We ran DFT-HSE06 on HfTiPd2Sn2 [Pm, monoclinic] and found that its calculated least direct gap is 0.67 eV, its calculated band gap with spin-orbit coupling is 0.64 eV and its calculated least direct gap with spin-orbit coupling is 0.66 eV.
When ordered ZnSe0.25S0.75 [R3m, rhombohedral] is calculated with r2SCAN+rVV10, the calculated least direct gap is 2.14 eV.
We ran DFT-HSE06 on NaEuFeH6 [F-43m, cubic] and found that its calculated least direct gap is 1.70 eV.
We ran DFT-HSE06 on Cu3Pd(P2O7)2 [P1, triclinic] and found that its calculated least direct gap is 2.99 eV.
We ran DFT-HSE06 on Mg2NbN3 [C2/c] and found that its calculated least direct gap is 2.52 eV and its calculated band gap with spin-orbit coupling is 1.93 eV.
When RbNa3SnO4 [I4_1/a, tetragonal] is calculated with DFT-HSE06, the calculated least direct gap is 3.99 eV, the calculated band gap with spin-orbit coupling is 3.97 eV and the calculated least direct gap with spin-orbit coupling is 3.97 eV.
When Ba5OSe4 [I4, tetragonal] is calculated with DFT-HSE06, the calculated least direct gap is 3.10 eV, the calculated band gap with spin-orbit coupling is 2.79 eV and the calculated least direct gap with spin-orbit coupling is 2.93 eV.
We ran r2SCAN+rVV10 on C8H6ClNO3 [P4_3, tetragonal] and found that its calculated least direct gap is 4.22 eV.
When Ag2ZnIn2S5 [Cm, monoclinic] is calculated with DFT-HSE06, the calculated least direct gap is 1.24 eV.
When orthorhombic Y2TiO5 [Pnma] is calculated with DFT-HSE06, the calculated least direct gap is 5.39 eV, the density is 4.76 g/cm³ and the energy above competing phases is -29 meV/atom.
We ran DFT-HSE06 on RbUO2(NO3)3 [R-3c] and found that its calculated least direct gap is 4.93 eV, its calculated band gap with spin-orbit coupling is 4.64 eV and its calculated least direct gap with spin-orbit coupling is 4.64 eV.
When KHgSbBr6 [P312] is calculated with DFT-HSE06, the calculated least direct gap is 3.26 eV, the calculated band gap with spin-orbit coupling is 2.76 eV and the calculated least direct gap with spin-orbit coupling is 3.20 eV.
When Cd11Ge2Te11 [Pmm2, orthorhombic] is calculated with DFT-HSE06, the calculated least direct gap is 0.95 eV and the calculated band gap with spin-orbit coupling is 0.77 eV.
We ran DFT-r2SCAN on PdSnS [Pca21] and found that its calculated least direct gap is 0.42 eV and its calculated band gap with spin-orbit coupling is 0.16 eV.
We ran r2SCAN+U on Tl2PbPu3O12 [P-1, triclinic] and found that its calculated least direct gap is 1.45 eV and its calculated band gap with spin-orbit coupling is 0.98 eV.
We ran GW (G0W0 from r2SCAN) on Sr3WO6 [P2_1/c, monoclinic] and found that its calculated least direct gap is 5.31 eV, its quasiparticle weight at valence top is 0.75, its quasiparticle weight at conduction bottom is 0.81, its calculated band gap with spin-orbit coupling is 5.08 eV and its calculated least direct gap with spin-orbit coupling is 5.26 eV.
We ran DFT-HSE06 on TlAs4O6Br [P6/mmm] and found that its calculated least direct gap is 4.69 eV, its calculated band gap with spin-orbit coupling is 4.33 eV and its calculated least direct gap with spin-orbit coupling is 4.64 eV.
When CaSeO3 [P2_1/m, monoclinic] is calculated with r2SCAN+U, the calculated least direct gap is 3.91 eV.
When Cr2WF8 [P-1, triclinic] is calculated with r2SCAN+U, the calculated least direct gap is 1.33 eV and the calculated band gap with spin-orbit coupling is 1.33 eV.
We ran DFT-HSE06 on C7H3N3O4 [Pbcn, orthorhombic] and found that its calculated least direct gap is 3.44 eV and its calculated band gap with spin-orbit coupling is 3.36 eV.
We ran DFT-HSE06 on NaPbBiS3 [P21/m] and found that its calculated least direct gap is 1.80 eV, its calculated band gap with spin-orbit coupling is 1.12 eV and its calculated least direct gap with spin-orbit coupling is 1.24 eV.
We ran DFT-HSE06 on BaFe(CO3)2 [P-1] and found that its calculated least direct gap is 3.98 eV.
We ran r2SCAN+rVV10 on C2H9Cl2N5 [P2_1/c, monoclinic] and found that its calculated least direct gap is 4.22 eV.
When Ca2P2S6 [C2/m, monoclinic] is calculated with DFT-HSE06, the calculated least direct gap is 3.76 eV.
We ran DFT-HSE06 on Cd4Sb2O9 [P-3c1, trigonal] and found that its calculated least direct gap is 2.45 eV.
We ran r2SCAN+rVV10 on Fr2NaEuCl6 [Fm-3m, cubic] and found that its calculated least direct gap is 0.50 eV and its calculated band gap with spin-orbit coupling is 0.37 eV.
When HgCdRe2O8 [C2/m, monoclinic] is calculated with r2SCAN+rVV10, the calculated least direct gap is 3.16 eV and the calculated band gap with spin-orbit coupling is 3.01 eV.
When AlOF [Pnma, orthorhombic] is calculated with DFT-HSE06, the calculated least direct gap is 7.32 eV.
When In2Se5 [C2/m, monoclinic] is calculated with DFT-HSE06, the calculated least direct gap is 1.77 eV and the calculated band gap with spin-orbit coupling is 1.51 eV.
When monoclinic SrAl2O4 (using the r²SCAN-relaxed structure) is calculated with r2SCAN0, the calculated least direct gap is 7.13 eV. Experimentally, it has an optical gap of 6.5 eV (onset of fundamental absorption in VUV spectra).
We ran DFT-HSE06 on Cs3K(SO4)Te [Pmc21] and found that its calculated least direct gap is 3.22 eV, its density is 3.80 g/cm³ and its energy above competing phases is 9 meV/atom.
When NiSeO3 [Pnma, orthorhombic] is calculated with r2SCAN+rVV10, the calculated least direct gap is 2.61 eV.